DFT results

HSE06 gives orthorhombic CaAl (Cmcm, orthorhombic) (constrained to the SrAl lattice) a calculated energy band gap of 0.00 eV.
HSE06 gives rhombohedral NaPb₂IrO₆ (R3, rhombohedral) a calculated energy band gap of 0.29 eV.
HSE06 gives triclinic TlCdFe₂Br₈ (P1, triclinic) a calculated energy band gap of 1.75 eV.
HSE06 predicts that orthorhombic BaCa₂Sn (Cmcm, orthorhombic) (-0.8% (001) biaxial strain) has a calculated energy band gap of 0.00 eV.
HISS gives Zr4GeSi (I422) (-4.5% biaxial strain in the (100) plane) a calculated energy band gap of 0.00 eV.
r2SCAN predicts that cubic Sr₆In₂N (Fm-3m, cubic) has a calculated energy band gap of 0.00 eV.
HSE06 gives rhombohedral AgRhSe₂ (R3m, rhombohedral) (constrained to the KRhSe₂ lattice) a calculated energy band gap of 0.61 eV.
Experiment gives unstrained PdCu3 (Fm-3m) a band gap of 0 eV (a metal, no gap). mBEEF gives Cu3Au-type PdCu₃ (uniaxial strain ∥ [001]: +1%) a calculated energy band gap of 0.00 eV.
PBEsol gives monoclinic CsKBe₂Br₆ (Cm, monoclinic) (-0.75% (100) biaxial strain) a calculated energy band gap of 4.38 eV.
Experimentally, SnO2 (P42/mnm) has a band gap of 3.6 eV (bulk). GW (G₀W₀@r2SCAN) predicts that pyrite-type SnO2 (Pa-3) has a calculated energy band gap of 2.81 eV.
HSEsol gives tetragonal TlAlPo₂ (I4/mcm, tetragonal) (+1.5% (001) biaxial strain) a calculated energy band gap of 0.66 eV.
In experiments on InSe (P63/mmc), the band gap is 1.28 eV. DD-r2SCANH with spin-orbit coupling predicts that beta-indium monoselenide has a calculated energy band gap of 1.38 eV.
HSE06 gives ScZr4TiPb4 (P4/m) a calculated energy band gap of 0.00 eV.
HSE06 gives tetragonal Nb₃MoRu₂ (P4/mmm, tetragonal) (+2% (001) biaxial strain, out-of-plane dimension fixed) a calculated energy band gap of 0.00 eV.
r2SCAN gives BaSr2IrO5 (Immm) a calculated energy band gap of 0.30 eV.
HSE06 gives orthorhombic GaOF (Pnma, orthorhombic) a calculated energy band gap of 4.72 eV.
HSE06 gives tetragonal Ta₂V₅ (I4/mmm, tetragonal) (constrained to the Ta₂Nb₅ lattice) a calculated energy band gap of 0.00 eV.
HSE06 predicts that LiCu2SbS4 (I-42m) has a calculated energy band gap of 1.51 eV.
TPSS gives HgCd4Se2Te3 (R3m) (on the lattice of HgZn4Se2Te3) a calculated energy band gap of 0.33 eV.
HSE06 predicts that PtPdCo2Ni2 (Imm2) has a calculated energy band gap of 0.00 eV.
HSE06 gives monoclinic K₂NiRh₂O₆ (C2/m, monoclinic) a calculated energy band gap of 1.23 eV.
HSE06 gives triclinic C₁₇H₁₅NO₂S (P-1, triclinic) a calculated energy band gap of 3.70 eV.
evGW0 predicts that tetragonal CsCd₄As₃ (P4/mmm, tetragonal) has a calculated energy band gap of 0.94 eV.
r2SCAN predicts that tetragonal CaMgGe (P4/nmm, tetragonal) has a calculated energy band gap of 0.36 eV.